DSH predicts that AgAl$_{3}$Sb$_{2}$Te$_{2}$ (P$\bar{4}$m2) has a computed minimum direct energy gap of 1.718 eV.
LC-ωPBE gives La$_{2}$Y$_{2}$O$_{4}$TeSe (Amm2) (-1% biaxial strain in the (001) plane) a computed minimum direct energy gap of 7.610 eV.
HSE06 gives ordered Cs$_{0.5}$Rb$_{1.5}$S (P$\bar{4}$m2) a computed minimum direct energy gap of 2.893 eV and a hole effective mass (harmonic mean over directions) of 2.240 m₀.
MVS predicts that Ba$_{2}$La$_{2}$O$_{5}$ (C2/m) (on the lattice of Ba2Y2O5) has a computed minimum direct energy gap of 3.256 eV.
HSE06+D3 predicts that SO$_{2}$Cl$_{2}$ (Fdd2) (at 6 GPa) has a computed minimum direct energy gap of 5.939 eV.
HSE06 predicts that a (100)-oriented AlB$_{2}$As$_{3}$ surface (I$\bar{4}$m2) (3.5 Å film) has a computed minimum direct energy gap of 1.874 eV.
TASK predicts that HgGaCl4 (P-1) (at 2 GPa) has a computed minimum direct energy gap of 3.701 eV.
GW (G₀W₀@HSE06) gives zinc-blende SiGe (F-43m) a computed minimum direct energy gap of 2.923 eV.
PBEsol0 predicts that SiO$_{2}$ (C222$_{1}$) (+4.5% uniaxial strain along [001]) (remark: doubtful: the cell's symmetry or starting geometry may have kept it from a lower structure) has a computed minimum direct energy gap of 8.164 eV. Experiment gives unstrained SiO2 (P42/mnm) an optical gap of 8.75 eV (single crystal, 290 K, optical absorption threshold).
WC gives HgZn7S6Te2 (P3m1) (+2% biaxial strain in the (0001) plane) a computed minimum direct energy gap of 0.345 eV.
HSE06+D3 gives LiH3NBr (P21) a computed minimum direct energy gap of 5.838 eV.
GW (G₀W₀@HSE06) gives CsKH$_{2}$S$_{2}$ (Pm) (+2% biaxial strain in the (100) plane, other dimensions held) a computed minimum direct energy gap of 5.704 eV.